Simulation summary

Compound & Symmetry & System & Method & Remark & Result & measured \\
\hline
In2GaAlP4 & Pm & -3% uniaxial strain along [010], other dimensions held & DFT (r2SCAN) & without LO-TO splitting & highest zone-center phonon 434 cm⁻¹ & - \\
tetragonal BaMn$_{2}$Sn$_{2}$ & I4/mmm & - & HISS & - & calculated band gap 0.00 eV & - \\
trigonal Mg$_{7}$Zn$_{2}$ & P-3m1 & - & DFT (r2SCAN) & - & elastic constant (C11) 68.5 GPa; elastic constant (C12) 45.9 GPa; elastic constant (C13) 20.5 GPa; elastic constant (C33) 89.3 GPa; elastic constant (C44) 13.4 GPa; elastic constant (C14) 7.2 GPa & - \\
trigonal NiPt$_{2}$O$_{6}$ & P-31m & - & r2SCAN+U & - & magnetic moment 0.44 μB per atom & - \\
orthorhombic YAlSi & Cmcm & - & PET-OMat-S (machine-learned potential) & - & volume 21.9 Å³ per atom & volume 19.57 Å³/atom (diffraction) \\
rock salt gallium nitride & Fm-3m & - & HSE06+D3 & - & calculated least direct gap 4.61 eV; calculated band gap with spin-orbit coupling 2.14 eV; density 7.66 g/cm³; energy above competing phases 407 meV/atom & GaN (2H, P63mc): band gap 3.39 eV (300 K); GaN (P63mc): band gap 3.34 eV; GaN (wurtzite, P63mc): density 6.15 g/cm³ (300 K) \\
thoreaulite (SnTa$_{2}$O$_{6}$) & - & Sn antisite on the Ta site, in the growth that favours it most & r2SCAN with HSE06 band edges & further charges may be stable & formation energy with Fermi level in mid gap 0.38 eV & - \\
monoclinic CsRhMo$_{2}$O$_{8}$ & C2/m & - & hybrid DFT (HSE06) & - & calculated least direct gap 3.17 eV; calculated band gap with spin-orbit coupling 3.01 eV & - \\
rhombohedral Zr$_{4}$Ti$_{4}$Re & R3 & spin-orbit: if heavy & Eliashberg theory (on r2SCAN's linear response, with PBEsol's spin-orbit correction) & - & superconducting temperature by isotropic Eliashberg theory 7.0 K; superconducting temperature by anisotropic Eliashberg theory in r2SCAN, with any correction for spin-orbit coupling 6.9 K; electron-phonon coupling λ 0.88; logarithmic mean energy of the phonons that couple in r2SCAN, with any correction for spin-orbit coupling 13.7 meV; Sommerfeld coefficient γ in r2SCAN, with any correction for spin-orbit coupling 41.52 mJ/(mol K²); London penetration depth without defects in r2SCAN, with any correction for spin-orbit coupling 109 nm & - \\
trigonal BaCoRuO$_{6}$ & P312 & - & r2SCAN+U shifted to the HSE06 gap & - & calculated onset above band gap 0.39 eV; onset of direct absorption at 10 per μm 1.58 eV; direct absorption at 589 nm 30 per μm; efficiency of an ideal solar cell 0.5 μm thick by direct absorption 21.5 % & - \\
CuPt6Y2B & R-3m, No. 166 & - & DFT (r2SCAN) & - & plasma frequency 3.65 eV; rms Fermi velocity 4.85 ×10⁵ m/s; resistivity times mean free path 18.7 ×10⁻¹⁶ Ω m²; lowest plasma frequency 3.10 eV; highest plasma frequency 3.89 eV; resistivity times mean free path along best axis 16.1 ×10⁻¹⁶ Ω m² & - \\
orthorhombic ordered Cd$_{0.2}$Zn$_{0.8}$Te$_{0.8}$Se$_{0.2}$ & Imm2 & Ti replacing Zn & the study of a defect (r2SCAN+rVV10, against HSE06's band edges) & - & defect's formation energy in mid-gap, under the growth that favours it 1.34 eV; defect's formation energy in mid-gap on its cheapest site, under the growth that favours it 1.34 eV & - \\
tetragonal tantalum dioxide & I4$_{1}$/a & - & r2SCAN shifted to the HSE06 gap & - & refractive index at long wavelengths 2.82; electronic permittivity 7.94; refractive index at 589 nm 2.51; birefringence at long wavelengths 0.251; birefringence at 589 nm 0.771; onset of direct absorption at 1 per μm 1.62 eV & - \\
hexagonal lithium borohydride & P6$_{3}$mc & - & DFT (r2SCAN) & signs depend on the cell's orientation & second-harmonic coefficient (d31) 0.10 pm/V; second-harmonic coefficient (d33) -0.06 pm/V & - \\
monoclinic potassium hexabromorhenate & C2/m & - & r2SCAN+rVV10 & - & calculated least direct gap 1.81 eV; calculated band gap with spin-orbit coupling 1.49 eV & - \\
monoclinic Cu$_{2}$(CH$_{4}$N$_{2}$S)(CN)$_{2}$ & P2$_{1}$ & - & r2SCAN + SOC & - & valence spin splitting 11 meV; conduction spin splitting 0.00 meV & - \\
Ti3S2Se3Te & P3m1 & - & rVV10 & - & lowest optical phonon at the zone centre (negative if imaginary) 23.29 cm⁻¹ & - \\
tetragonal Sr$_{2}$OTe & P4/nmm & - & DFT (LDA) & - & hole mass (harmonic mean over directions) 0.586 m_e & - \\
tetragonal potassium yttrium tetrafluoride & P4/mmm & - & DFT (r2SCAN) & - & lowest optical phonon at the zone centre (negative if imaginary) 135.2 cm⁻¹; mean lattice thermal conductivity at 300 K 5.582 W/(m K); lattice thermal conductivity across the c axis at 300 K 6.762 W/(m K); lattice thermal conductivity along the c axis at 300 K 3.223 W/(m K); mean lattice thermal conductivity at 300 K with a single isotope of each element 5.590 W/(m K) & - \\
tetragonal Ga$_{2}$AlAs$_{3}$ & I-4m2 & +1.2% biaxial strain in the (001) plane & GW (G0W0 from PBE) & - & calculated band gap 1.52 eV & - \\
hexagonal AlB$_{2}$(10-12)/NaCl-type HoS(100) stack & - & - & r2SCAN+rVV10 & - & work of separation 2.08 J/m²; shortest distance across 2.53 Å; contact potential 2.63 eV & - \\
monoclinic Zr$_{3}$TiSn & P2$_{1}$/c & - & DFT (r2SCAN) & - & states at the Fermi level 0.83 per eV per atom & - \\
Pt(111) on BaO-ended BaSnO3(001) (cubic perovskite structure) & - & - & r2SCAN+rVV10 with HSE06 band edges & - & electron barrier 0.657 eV & - \\
monoclinic Na$_{2}$CeInSe$_{4}$ & P2/m & - & r2SCAN+rVV10 & - & mean Bader basin volume (Na) 9.6 Å³; mean Bader basin volume (Ce) 20.6 Å³; mean Bader basin volume (In) 17.7 Å³; mean Bader basin volume (Se) 36.8 Å³ & - \\
orthorhombic Am$_{3}$SbTe$_{2}$ & Immm & - & r2SCAN+rVV10 & - & states at Fermi level with spin-orbit coupling 1.73 per eV per atom & - \\
tetragonal BaMgAg$_{2}$Al & I-4m2 & - & MN15-L & - & density of states within about 0.2 eV of the Fermi level 0.567 states/eV per atom & - \\
ZrPt5Co2 & I4/mmm & spins alternating (001) planes & DFT (r2SCAN) & - & calculated band gap 0.00 eV & - \\
tetragonal FeRhPd$_{2}$ & P4mm & - & r2SCAN + SOC & - & magnetic anisotropy energy 0.13 meV per magnetic atom; magnetic hardness parameter 0.65; bound on the energy product 206 kJ/m³; spin magnetisation 1.02 T & - \\
Sc3Li2RbO6 (01-14) & P-3m1, No. 164 & - & band alignment in G0W0 (on r2SCAN's bands) & - & surface ionisation energy by G0W0 6.03 eV; surface electron affinity by G0W0 0.06 eV & - \\
MAX-phase Ta$_{2}$GaC & - & (10-10) surface plane & DFT (r2SCAN) & - & surface energy 2.06 J/m² & - \\
triclinic C$_{20}$H$_{36}$I$_{2}$N$_{4}$NiO$_{2}$ & P-1 & - & r2SCAN+rVV10 & - & field gradient Vzz (Ni) -11.3 ×10²¹ V/m²; field gradient's asymmetry (Ni) 0.97; quadrupole coupling size (Ni) 44.4 MHz; highest NQR line (Ni) 25.4 MHz; field gradient Vzz (O) -18.8 ×10²¹ V/m²; field gradient's asymmetry (O) 0.88 & - \\
orthorhombic LuNi$_{4}$Sn & Cmmm & - & DFT (PBEsol) & - & volume 14.5 Å³ per atom & LuNi4Sn (F-43m): volume 14.18 Å³/atom (diffraction) \\